Calculated properties

formula; space group; system; method; remark; result; measured
Laves phase CsBi2; Fd-3m; -; MS2; -; "longitudinal sound speed 2.44 km/s; transverse sound velocity vt 1.24 km/s; Debye characteristic temperature 123 K"; Debye temperature 123 K (single crystal, calorimetric, low-temperature specific heat)
triclinic C32H26CrN6S8; P-1; -; r2SCAN+rVV10; -; "principal EFG component Vzz at the Cr site 3.08 ×10²¹ V/m²; Cr-site field-gradient asymmetry parameter 0.28; Cr quadrupolar coupling constant CQ (absolute value) 11.2 MHz; highest Cr NQR frequency 5.66 MHz"; -
triclinic PdTeI2; P-1; -; r2SCAN+rVV10; -; "band gap pressure coefficient -442 meV/GPa; theoretical ∂Eg/∂(ln V) 7.38 eV; modulus of hydrostatic compression 16.7 GPa"; -
Pb3SnSe4; P4/mmm; -; DFT-HSE06; -; theoretical E_gap 0.14 eV; -
orthorhombic PdNa2O2; Immm; interstitial oxygen; r2SCAN with HSE06 band edges; further charges may be stable; "ZPL (h⁺ capture at q = -1) 1.67 eV; reorganization energy for hole capture by the q = -1 defect 0.54 eV; mean phonon energy Eph for capture of a hole by the -1 charge state 31 meV; lower-bound Huang-Rhys factor for capture of a hole by the defect with charge -1 17.6; classical energy barrier for hole capture by multiphonon emission at charge -1 0.60 eV; PL peak position for radiative hole capture by the -1 charge state 1.14 eV"; -
Ag3PS4; Pmn21; (110) surface, ending in Ag over AgS2, from the bulk band edges; DFT-r2SCAN; -; surface ionisation energy 5.48 eV; -
wurtzite CdSe; P63mc; -; HISS; -; volume 28.5 Å3/atom; volume 28.05 Å³/atom (diffraction)
cubic PbYb3O; Pm-3m; hole-type charge carriers; r2SCAN + SOC; "The undoped crystal's own electrons and holes change the coefficient by 10 μV/K or more up to 10²¹ per cm³ at 300 K, up to 10²¹ at 600 K and up to 10²¹ at 900 K, and the second set's often at heavier doping and lower temperature too. Those values, of which some even have their sign reversed, hang on the overlap, and on giving electrons and holes the same relaxation time. r2SCAN can close a real gap; The holes are so heavy that they may hop rather than move in bands, which the calculation assumes"; "S at carrier concentration 1e+18 cm⁻³ and T = 900 K -98 uV/K; S at carrier concentration 1e+19 cm⁻³ and T = 900 K -98 uV/K; S at carrier concentration 1e+20 cm⁻³ and T = 900 K -99 uV/K; S at carrier concentration 1e+21 cm⁻³ and T = 900 K -102 uV/K"; -
Rb2PO3F; Pnma; electrons; HSE06 + SOC; -; "S at carrier concentration 1e+18 cm⁻³ and T = 300 K -399 uV/K; S at carrier concentration 1e+19 cm⁻³ and T = 300 K -209 uV/K; S at carrier concentration 1e+20 cm⁻³ and T = 300 K -65 uV/K"; -
tetragonal Ru4MnV5; P4/mmm; -; DFT-r2SCAN; -; "average QTAIM atomic volume of V 9.7 Å3; average QTAIM atomic volume of Mn 14.1 Å3; average QTAIM atomic volume of Ru 17.8 Å3"; -
monoclinic Be2ZnTe3; Cc; negative charge carriers (e⁻); HSE06 + SOC; -; "S at carrier concentration 1e+18 cm⁻³ and T = 900 K -664 uV/K; S at carrier concentration 1e+19 cm⁻³ and T = 900 K -467 uV/K; S at carrier concentration 1e+20 cm⁻³ and T = 900 K -274 uV/K; S at carrier concentration 1e+21 cm⁻³ and T = 900 K -118 uV/K"; -
tetragonal InZn2AgTe4; I-42m; temperature: 300, mass of: Ag, mass: 63.5; Boltzmann equation in r2SCAN, with Ag's mass set to 63.5; -; "share of κ_lat due to interband phonon tunnelling at 300 K (r2SCAN, Boltzmann equation, mass substitution on one element) 2.00 %; four-phonon contribution to the total scattering rate of heat-carrying phonons at 300 K with one element's mass modified (BTE, r2SCAN) 23.0 %; κ-weighted median phonon MFP at 300 K with mass substitution on one element (Boltzmann transport, r2SCAN meta-GGA) 115.3 nm; κL along a at 300 K (BTE, r2SCAN, one element's mass modified) 5.13 W m⁻¹ K⁻¹; b-axis lattice thermal conductivity at 300 K (BTE, r2SCAN) with the atomic mass of one element changed 5.13 W m⁻¹ K⁻¹; κL along c at 300 K (r2SCAN BTE, mass of one atomic species changed) 4.86 W m⁻¹ K⁻¹"; -